Reported measurements

Researchers measured CsEr2Cu3S5 (Cmcm, Z = 4, diffraction) and found that its volume of the unit cell is 928.7 Å³, or 21.11 Å³ per atom.